compound, space group, method, net spin magnetization [T], experiment
MnPtGa, "P-62m, No. 189", r2SCAN with spin–orbit coupling, 1.04, "MnPtGa (Ni2In type, P63/mmc): saturation moment per atom = 0.8767 μB (powder, 4 K, VSM magnetometry)"